crystal  space group  system  functional  remark  result  expt.
PuVO4  I4_1/amd  -  r2SCAN+U  -  largest atomic moment 4.34 μB; magnetisation 0.00 T; lead of parallel spins over the best other order -6 meV per magnetic atom  -
chalcopyrite AgAlTe2  -  -  r2SCAN+rVV10 with independent particles and HSE06's gap, at 589 nm  -  birefringence at 589 nm, if that lies below the direct gap 0.025; refractive index at 589 nm, if that lies below the direct gap 3.06  -
EuCN2  I4/mcm  -  r2SCAN+rVV10  -  net magnetic moment 1.75 μB per atom  -
CoTiO3  R3c  -  r2SCAN  -  lead of the best altermagnetic order over the best other 9.2 meV per magnetic atom  -
Cs3AlF6  Fm-3m  -  HSE06  -  calculated band gap 8.43 eV  -
WNbC2  Imm2  -  PBEsol  -  electron-phonon coupling constant λ 0.574; electrons' mean free path at 300 K 4.107 nm  -
hexagonal LiZnSb  -  -  r2SCAN+rVV10  -  calculated least direct gap 0.79 eV  -
Rb2PdSe2  Immm  -  r2SCAN, of the electrons alone, at long wavelengths  -  refractive index 2.390; birefringence 1.004  -
Au  Fm-3m  at p = 6 GPa  PET-OMAD-S (machine-learned potential)  -  shear modulus (Hill average) 24.46 GPa; Young's modulus (Hill average) 70.46 GPa; elastic constant C11 215.5 GPa; elastic constant C12 188.0 GPa; elastic constant C44 35.95 GPa; Poisson's ratio (Hill average) 0.440  Au (Fm-3m) at ambient pressure: shear modulus 27.8 GPa (298 K), C11 192.44 GPa (single crystal, 296.5 K), C12 164 GPa (single crystal, 298 K, adiabatic); Au (fcc, Fm-3m) at ambient pressure: Young's modulus 78 GPa, C44 42 GPa (298 K), Poisson's ratio 0.42
zinc-blende GaSb  F-43m  biaxially strained by -1% in the (001) plane  PBE  without LO-TO splitting  highest zone-center phonon frequency 218 cm⁻¹  unstrained GaSb (zinc blende, F-43m): highest zone-centre phonon 225.6 cm⁻¹ (Raman scattering)
cubic Li3Sb  -  at p = 4.5 GPa  PBEsol  -  volume 15.3 Å³ per atom  Li3Sb (Fm-3m) at ambient pressure: volume 17.75 Å³/atom (diffraction)
zinc-blende BP  F-43m  +0.75% biaxial strain in the (110) plane  r2SCAN  -  hole mass (harmonic mean over directions) 0.267 m_e; energy relative to the unstrained cell 1.728 meV/atom; mean in-plane stress, positive in tension 3.310 GPa  -
SrPb3Te4  Pm-3m  -  SCAN  doubtful: it includes the strain energy of another functional's geometry  energy of mixing from SrTe and PbTe in the Fm-3m structure 11.42 meV/atom  -
NaMgCl3  R3c  -  r2SCAN, of the electrons alone, at long wavelengths  -  birefringence 0.005; refractive index 1.635  NaMgCl3 (phase not stated): refractive index 1.604 (at 589 nm, middle principal value)
Sr2Ag3Sb  P-6m2  -  PBEsol  -  resistivity at 300 K of a square wire 8 nm wide 45.6 μΩ cm  -
Sr2FeRhO6  I4/m  -  r2SCAN  -  density 5.96 g/cm³; energy above competing phases 17 meV/atom; cohesive energy 5.12 eV/atom; states at Fermi level 0.38 per eV per atom  -
Y2Ir3Si5  Cmc2_1  -  r2SCAN  -  net magnetic moment 0.00 μB per atom  -
NaFeO2  I-42d  -  PBE+U  -  density 3.30 g/cm³  NaFeO2 (phase not stated): density 4.05 g/cm³
Cs2CuZn2Se4  Ibam  -  r2SCAN+rVV10  -  largest atomic moment 0.30 μB; magnetisation 0.00 T; lead of parallel spins over the best other order -34 meV per magnetic atom  -
olivine Mn2GeO4  -  -  r2SCAN  -  density 4.84 g/cm³; energy above competing phases 15 meV/atom; cohesive energy 5.00 eV/atom  density 4.82 g/cm³ (α, olivine type, X-ray density)
CsMn(CN)3  Fm-3m  -  r2SCAN  -  density 2.98 g/cm³; energy above competing phases 95 meV/atom; cohesive energy 5.38 eV/atom  -
GeSiAs2Se2  Pnna  -  r2SCAN  -  electronic permittivity 8.17  -
ordered Sc0.5Al0.5N  P3m1  biaxially strained by +1.6% in the (0001) plane  PBEsol  -  lowest optical phonon at the zone centre (negative if imaginary) 226.3 cm⁻¹  -
Ba2NiWO6  R-3m  -  r2SCAN  -  formation energy -2.59 eV per atom  -
TaWMoAl  F-43m  -  SevenNet-l3i5 (machine-learned potential)  -  shear modulus (Hill average) 44.24 GPa; Young's modulus (Hill average) 125.0 GPa; elastic constant C11 261.2 GPa; elastic constant C12 225.4 GPa; elastic constant C44 79.70 GPa; Poisson's ratio (Hill average) 0.412  -
Sr3Sc2O5I2  Cmcm  -  r2SCAN+rVV10  -  density 4.85 g/cm³; energy above competing phases 3 meV/atom; cohesive energy 5.79 eV/atom  -
orthorhombic PdSe2  -  -  r2SCAN+rVV10  -  exfoliation energy 26.4 meV/Å²; depth of a free layer's highest filled level below the vacuum's 5.61 eV; net moment of a free layer 0 μB per nm²; calculated excess of a free layer's least direct gap over its band gap 0.09 eV; calculated excess of a free layer's band gap over the crystal's 1.61 eV  -
CaZrF6  P2_1/m  -  r2SCAN  -  density 4.24 g/cm³; energy above competing phases -5 meV/atom; cohesive energy 5.78 eV/atom  -
CaY2SbPo2  P-3m1  -  linear response in PBEsol  -  electron-phonon coupling λ 0.18  -
Y2Te3  C2/m  -  HSE06  -  net magnetic moment 0.00 μB per atom  -
ZrInN2  P4/nmm  superlattice with 2/2 periodicity  WC  -  density of states within about 0.4 eV of the Fermi level 0.199 states/eV per atom  -
K2Pb2O3  R32  -  r2SCAN  -  volume 22.6 Å³ per atom  K2Pb2O3 (I213): volume 21.31 Å³/atom (diffraction)